Simulation summary

We ran r²SCAN on the (10-14) surface of Fe4Rh3 (space group R-3m) and found that its surface energy is 2.26 J/m².
We ran r2SCAN+U on V2O3F3 (space group P1, triclinic) and found that its computed band gap is 1.44 eV.
When Rb2CsIrO6 (space group Fm-3m, cubic) is calculated with GGA-PBEsol (remark: doubtful), the hole mass (harmonic mean over directions) is 7.220 m_e.
When Cu2Ga2SeS3 (space group C2, monoclinic) is calculated with TASK, the computed band gap is 1.74 eV. When CuGaS1.5Se0.5 (alloy, I-42d) is measured, the band gap is 2.29 eV (experimental value quoted from Samanta).
We ran LDA on Ba8SiGe3O16 (space group Pm) (remark: doubtful: it includes the strain energy of another functional's geometry) and found that its formation energy is -2.94 eV per atom.
When Mg4B6O12S (space group I-43m, cubic) is calculated with r²SCAN, the volume is 9.8 Å³ per atom.
When Sr2NbN3 (space group Cmc21) is calculated with HSE, the computed band gap is 3.41 eV.
We ran GGA-PBEsol on HgMg2ZnSeTe3 (space group Amm2, orthorhombic) and found that its lowest optical phonon at the zone centre (negative if imaginary) is 17.44 cm⁻¹.